Compound	Space group	System	Theory	Remark	Result	experimental value
orthorhombic InAsSe3	Cmc21, No. 36	interstitial arsenic (As_i), in the growth that favours it most	r²SCAN+rVV10 with HSE06 band edges	further charges may be stable	E_form at the VBM (q = +3) -0.31 eV; E_form at the VBM (q = +2) 0.50 eV; E_form at the VBM (q = +1) 0.68 eV; E_form at the VBM (q = 0) 1.57 eV; E_form at the VBM (q = -1) 2.40 eV	-
monoclinic PuRb2Br4F2	C2/m, No. 12	-	r²SCAN+rVV10	-	shortest Pu–F distance 2.08 angstrom; shortest Pu–Br distance 2.79 angstrom; shortest Rb–F distance 2.88 angstrom	-
trigonal Ga2Cu2ScY	P-3m1, No. 164	at 3 GPa	r2SCAN	-	lowest Γ-point phonon frequency excluding acoustic modes (imaginary reported as negative) 90.09 1/cm	-
trigonal SrAs2O6	P-31m, No. 162	-	an estimate of Ce³⁺'s light (r²SCAN+U ΔSCF and a learned potential's force constants)	-	Ce(III) luminescence Stokes shift (est.) 0.22 eV; est. emission FWHM per band (Ce³⁺ doublet, 300 K) 204 meV	-
K2Pd3US6	Fmmm	-	r²SCAN shifted to the HSE06 gap	-	calculated absorption onset relative to the band gap 0.21 eV; direct-transition absorption onset at α = 10 × 10⁴ cm⁻¹ 1.79 eV; absorption coefficient at 589 nm from direct transitions 3.5 per μm; limiting efficiency of a 0.5-micrometre-thick solar cell based on the direct absorption spectrum 21.8 %	-
tetragonal Al5CuCo2Ti2	P4/mbm, No. 127	-	r2SCAN	-	Im ε_inter at ħω = 0.5 eV 57; Im ε_inter at ħω = 0.75 eV 44; Im ε_inter at ħω = 1 eV 42; Im ε_inter at ħω = 1.25 eV 50; Im ε_inter at ħω = 1.5 eV 38; Im ε_inter at ħω = 2 eV 22	-
cubic carbon (C)	Fd-3m, No. 227	magnesium-vacancy complex (Mg_C–V_C)	HSE06	Mg_C–v_C(-4) may not be converged	complex binding energy (Fermi level at the conduction band minimum, energy released on pairing) 6.23 eV	-
α-quartz germanium(IV) oxide	-	substitutional hafnium impurity at the germanium site adjacent to a germanium vacancy (Hf_Ge–V_Ge)	PBE0	Hf_Ge–v_Ge(-2) can rearrange into a lower defect	E(−/2−) - E_VBM 4.91 eV	-
GaAl3P4	P-43m	-	r2SCAN	-	elastic stiffness C11 138 GPa; elastic stiffness C12 65.7 GPa; elastic stiffness C44 68.0 GPa	-
trigonal NiCo4Fe	P3m1, No. 156	-	SevenNet-l3i5 (machine-learned potential)	-	cell volume per atom 11 A^3/atom	-
CrBe12	I4/mmm	-	r²SCAN + spin-orbit coupling	-	magnetocrystalline anisotropy energy per unit volume 0.068 MJ/m³; magnetic anisotropy field H_K 0.80 T; magnetic hardness parameter 1.37; BH_max limit 9 kJ/m³; μ₀M_spin 0.21 T	saturation moment per atom = 0.023 μB (Mn12Th type)
trigonal Ge2SnS2Te	P3m1, No. 156	-	r2SCAN	-	cell volume per atom 25 A^3/atom	-
rhombohedral ordered Mg0.4Cd0.6S0.2Te0.8(11-20)	R3m, No. 160	8.9 Å film	PBEsol	-	calculated E_g 1.8 eV	-
orthorhombic AlInMnS4	Imma, No. 74	-	r2SCAN	-	shear elastic modulus 37.5 GPa; elastic modulus (E) 98.0 GPa; Poisson ratio 0.31; D_calc 3.79 g/cm³; bulk modulus under hydrostatic loading 83.8 GPa; universal elastic anisotropy (A_U) 0.49	-
Fm-3m Al(100) on P-4m2 InGaAs2(112) [zincblende (110)]	-	-	r²SCAN+rVV10	this method failed a lab check: work of separation	ideal work of separation (W_sep) 1.02 J/m2	-
4H-carborundum	-	carbon vacancy (V_C), site 2a at 0 0 0.19	r²SCAN with HSE06 band edges	-	E(−/2−) - E_VBM 2.81 eV; E_CBM - E(−/2−) 0.33 eV	-
pyrochlore Ru2Tm2O7	-	at 600 K	r2SCAN	-	frequency below which phonons contribute 50% of κ_L 51 1/cm; frequency below which phonons contribute 90% of κ_L 229 1/cm	-
BaZn2Sn2	I4/mmm	-	r2SCAN	-	principal EFG component V_zz at the Ba site 2.50 ×10²¹ V/m²; η_Q(Ba) 0.00; modulus of the barium nuclear quadrupole coupling e²Qq/h 14.3 MHz; highest pure quadrupole resonance frequency of barium 7.14 MHz; principal EFG component V_zz at the Zn site -4.08 ×10²¹ V/m²; η_Q(Zn) 0.00	-
TlSe-type In0.5Ga0.5Te	-	+2% biaxial strain in the (110) plane	PBEsol	-	cell volume per atom 29 A^3/atom	-
orthorhombic In3La4Si	Pmm2, No. 25	-	r2SCAN	-	ω_p 1.90 eV; r.m.s. Fermi speed 3.02 ×10⁵ m/s; interconnect figure of merit ρλ 44.6 ×10⁻¹⁶ Ω m²; smallest principal plasma frequency 0.45 eV; Drude plasma energy (maximum over directions) 2.92 eV; best-axis ρλ 19.2 ×10⁻¹⁶ Ω m²	-
amorphous 57.1SiO2·21.4Al2O3·12.1Sc2O3·9.3La2O3	-	-	a learned potential	-	mass density ρ_m 3.310 g/cm³; atomic density (N) 74.505 atoms/nm³; mean cation co-ordination number 4.798	-
Pr5GeSi2	I4/mcm	(001) surface, ending in Ge over 2 Pr	r2SCAN	-	vacuum work function 4.2 eV	-
tetragonal Al3IrRh2	P4/mmm, No. 123	-	r2SCAN	-	shear elastic modulus 122 GPa; elastic modulus (E) 310 GPa; Poisson ratio 0.27; D_calc 9.99 g/cm³; bulk modulus under hydrostatic loading 227 GPa; universal elastic anisotropy (A_U) 0.03	-
rhombohedral ordered Hg0.2Cd0.8S	R3m, No. 160	holes	r²SCAN + spin-orbit coupling	The undoped crystal's own electrons and holes change the coefficient by 10 μV/K or more up to 10¹⁸ per cm³ at 900 K, and the second set's often at heavier doping and lower temperature too. Those values hang on the gap, and on giving electrons and holes the same relaxation time. r2SCAN usually makes a gap too narrow. HSE06 gives these bands a gap of 1.54 eV	thermopower S with 1e+18 carriers/cm³ at 900 K 568 μV K⁻¹; thermopower S with 1e+19 carriers/cm³ at 900 K 474 μV K⁻¹; thermopower S with 1e+20 carriers/cm³ at 900 K 279 μV K⁻¹; thermopower S with 1e+21 carriers/cm³ at 900 K 113 μV K⁻¹	-
Ti8C5(0001) [R-3m] on a BaCO3(100) [Pnma] substrate, coincidence cell 2	-	-	r²SCAN+rVV10	this method failed a lab check: work of separation	ideal work of separation (W_sep) 2.38 J/m2	-
tetragonal Cu2AuNiPt2Fe2	P-4m2, No. 115	1 + 1 superlattice	r2SCAN	-	heat of formation -0.2 eV atom⁻¹	-
rhombohedral ScSb3Se6	R-3m, No. 166	+1% biaxial strain in the (0001) plane, other dimensions held	rev-vdW-DF2	-	strain energy per atom 1.706 meV per atom; average of the two in-plane principal stresses (tension taken as positive) 1.063 GPa	-
Tl(10-10) [P63/mmc] on a ZrSe3(001) [P21/m] substrate	-	-	r²SCAN+rVV10	-	minimum interfacial distance 2.97 angstrom; interfacial dipole -1.45 eV	-
rhombohedral SnAg4P10	R3m, No. 160	-	HSE06 + spin-orbit coupling	-	σ_a/τ (undoped, 300 K) 0.67 ×10¹⁸ per Ω m s; σ_a/τ (undoped, 600 K) 1.8 ×10¹⁸ per Ω m s; σ_a/τ (undoped, 900 K) 3.2 ×10¹⁸ per Ω m s; intrinsic c-axis conductivity normalised by the relaxation time τ at room temperature 0.49 ×10¹⁸ per Ω m s; intrinsic c-axis conductivity normalised by the relaxation time τ at 600 K 1.3 ×10¹⁸ per Ω m s; intrinsic c-axis conductivity normalised by the relaxation time τ at 900 K 2.4 ×10¹⁸ per Ω m s	-
orthorhombic cesium ruthenate(VI) (Cs2RuO4)	Pnma, No. 62	-	HSE06	-	calculated E_g 2.7 eV	-
tetragonal SnCd2Sc	P4/mmm, No. 123	-	r2SCAN	-	density of states at the Fermi level with spin-orbit coupling 0.32 per eV per atom	-
Zr3Zn3N	Fd-3m	(111) surface, ending in Zn over 3 Zr	r2SCAN	-	vacuum work function 3.6 eV	-